Calculated properties

formula & space group & system & theory & remark & result & expt. \\
\hline
orthorhombic TlLaO$_3$ & Pnma, no. 62 & - & HSE06 hybrid DFT & - & net magnetic moment μ 0.0 μB per atom & - \\
orthorhombic CaYZn$_4$ & Immm, no. 71 & - & r2SCAN meta-GGA & - & EFG V$_{zz}$ (Ca) -1.66 ×10²¹ V/m²; Ca quadrupolar asymmetry parameter η$_Q$ 0.87; absolute value of eQV_zz/h at the calcium nucleus 1.63 MHz; max. NQR freq. (Ca) 0.321 MHz; EFG V$_{zz}$ (Y) 2.21 ×10²¹ V/m²; Y quadrupolar asymmetry parameter η$_Q$ 0.00 & - \\
monoclinic Rh$_3$Pd$_2$B$_2$ & C2/m, no. 12 & - & r2SCAN meta-GGA & - & average volume per atom 12 A^3/atom & - \\
NaPt2Se3 & P63mc & - & Boltzmann equation in r2SCAN+rVV10 & - & proportion of κ$_L$ due to wave-like phonon tunnelling at 300 K (Boltzmann equation, r2SCAN) 4.40 %; ratio of maximum to minimum directional lattice thermal conductivity at 300 K from the Boltzmann transport equation with the r2SCAN functional 6.48; smallest principal value of the lattice thermal conductivity tensor at 300 K from the Boltzmann transport equation with r²SCAN 0.68 W/m-K; mean ratio of phonon line width to phonon frequency at 300 K (DFT-BTE, r2SCAN) 1.89 %; BTE-calculated mean phonon thermal conductivity κ$_{ph}$ at 300 K using the r²SCAN functional 3.18 W/m-K & - \\
Si$_{0.4}$N$_{0.4}$O$_{0.2}$ glass & - & W$_{\mathrm{Si}}$, site-averaged & HSE06 hybrid DFT & this method missed its lab check in oxides; a learned potential made the glass & unrelaxed charge transition level from E$_{VBM}$, 0 → -1 in the 0 geometry 4.37 eV; vertical trap depth below the conduction band edge for q = 0 → -1 0.31 eV; unrelaxed charge transition level from E$_{VBM}$, -1 → 0 in the -1 geometry 1.56 eV; vertical trap depth below the conduction band edge for q = -1 → 0 3.12 eV & - \\
orthorhombic Bi$_2$MoO$_6$ & Cmce, no. 64 & - & GW (G0W0 from r2SCAN) & - & calculated minimum vertical gap between the valence and conduction bands 1.09 eV; quasiparticle weight at the valence band maximum 0.72; Z(CBM) 0.75; calculated band gap with SOC 1.07 eV; calculated smallest same-k valence-to-conduction gap with SOC 1.07 eV & Bi2MoO6 (orthorhombic gamma (Aurivillius), Pca21): band gap = 2.64 eV (powder, UV-visible diffuse reflectance) \\
tetragonal HfFeGe & P4/nmm, no. 129 & - & r2SCAN + SOC & - & magnetization due to electron spin 0.62 T & - \\
hexagonal La$_7$Mg$_2$N$_8$ & P6$_3$/mmc, no. 194 & - & r2SCAN meta-GGA & - & D$_{calc}$ 6.39 g/cm^3; ΔE vs. competing phases 26 meV/atom; E$_{coh}$ per atom 5.45 eV per atom; density of states at the Fermi level 0.17 per eV per atom & - \\
monoclinic Ba$_2$VF$_6$ & P2$_1$/c, no. 14 & - & r2SCAN+U & - & magnetisation μ$_{0M}$ 0.23 T & - \\
orthorhombic LuBiO$_3$ & Pnma, no. 62 & free carriers (electrons) & r2SCAN + SOC & - & absolute Seebeck coefficient S(T = 300 K) at doping level N = 1e+18 cm⁻³ -618 uV/K; absolute Seebeck coefficient S(T = 300 K) at doping level N = 1e+19 cm⁻³ -423 uV/K; absolute Seebeck coefficient S(T = 300 K) at doping level N = 1e+20 cm⁻³ -247 uV/K; absolute Seebeck coefficient S(T = 300 K) at doping level N = 1e+21 cm⁻³ -101 uV/K & - \\
monoclinic Tb$_3$ONSe$_2$ & C2/m, no. 12 & - & r2SCAN meta-GGA & 4f levels left out & E$_{hull}$ 2 meV/atom; D$_{calc}$ 7.52 g/cm^3 & - \\
orthorhombic KHo$_2$CuSe$_4$ & Cmcm, no. 63 & - & r2SCAN+rVV10 & - & rms displacement of Cu along the a axis at 298 K 0.120 Å; root mean square displacement (RMSD) of Cu along the crystallographic b axis at 298 K 0.120 Å; root mean square atomic displacement (Cu, ∥ c, 298 K) 0.112 Å; rms displacement of Se along the a axis at 298 K 0.088 Å; root mean square displacement (RMSD) of Se along the crystallographic b axis at 298 K 0.098 Å; root mean square atomic displacement (Se, ∥ c, 298 K) 0.103 Å & - \\
rock-salt DyAs & - & - & r2SCAN meta-GGA & - & interband ε$_2$ at 3 eV 9.3; interband ε$_2$ at 5 eV 9.5 & - \\
hexagonal Sr$_3$PdSn$_3$Bi$_2$ & P$\bar{6}$2m, no. 189 & - & WC & doubtful: it includes the strain energy of another functional's geometry & E$_f$ -0.7 eV per atom & - \\
orthorhombic Cs$_7$SbH$_2$Br$_2$ & Imm2, no. 44 & - & r2SCAN+rVV10 & - & m$_e$*[010] 0.41 m0; effective mass of electrons along the crystallographic c axis 0.48 m0; effective mass of electrons along the crystallographic a axis 0.50 m0 & - \\
orthorhombic MnGa$_2$TeO$_8$ & Cmmm, no. 65 & - & r2SCAN+U & - & E$_{hull}$ 32 meV/atom; D$_{calc}$ 6.10 g/cm^3; SOC-corrected formation energy -1.751 eV per atom & - \\
Cu3Zn2Al2 & R-3m & - & r2SCAN meta-GGA & - & n(Cu 3d) per atom summed over filled states 9.8; DOS-weighted average of E − E$_F$ over occupied Cu 3d states -3.88 eV; n(Zn 3d) per atom summed over filled states 10; DOS-weighted average of E − E$_F$ over occupied Zn 3d states -7.81 eV; n(Al 3p) per atom summed over filled states 2.7; DOS-weighted average of E − E$_F$ over occupied Al 3p states -3.79 eV & - \\
Ca2ZrSi4O12 & P21/m & (001) surface, ending in 2 O over 2 Zr, from the bulk band edges & r2SCAN meta-GGA & - & surface IP 7.6 eV & - \\
Nb6TeSe & Pm-3 & - & DFT (PBEsol) & - & D$_{calc}$ 9.222 g/cm^3; average nearest-neighbour interatomic distance 2.641 Å; a-axis lattice constant 5.162 Å; average distance between Te and its 12 nearest neighbours 2.891 Å; average distance between Se and its 12 nearest neighbours 2.881 Å & - \\
orthorhombic CaIrGa$_4$ & Pmma, no. 51 & - & r2SCAN meta-GGA & - & average Bader volume of Ca 13.8 Å³; average Bader volume of Ir 23.0 Å³; average Bader volume of Ga 18.2 Å³ & - \\
GeSe1.5S0.5 & Fdd2 & random alloy & HSE06 hybrid DFT & - & calculated band gap with SOC 2.62 eV; calculated minimum vertical gap between the valence and conduction bands 2.77 eV; calculated E$_g$ bowing factor 0.68 eV & - \\
trigonal Eu$_2$H$_3$Br & P$\bar{3}$m1, no. 164 & - & r2SCAN meta-GGA & - & density of states effective mass for electrons 1.3 m0; 300 K effective density of conduction-band states N$_C$ 3.8e+19 cm⁻³; separation between the lowest conduction band and the next one of the same spin 0.56 eV; energy separation to the opposite-spin conduction band minimum 0.43 eV; effective mass of holes 0.21 m0; DOS effective mass m*$_{DOS}$ (holes) 0.20 m0 & - \\
Cm AlGa3N4(010) [wurtzite (11-20)] on P63mc AlN(11-20) & - & - & r2SCAN+rVV10 & - & work per unit area to separate the interface into two free surfaces 5.17 J m-2; shortest nearest-neighbor distance across the interface 1.87 Å; potential step due to the interface dipole 0.341 eV & - \\
monoclinic CuInSn & P2/m, no. 10 & - & DFT (PBEsol) & doubtful & D$_{calc}$ 8.130 g/cm^3; angle between the a and c axes of the conventional cell 106.2 degrees & - \\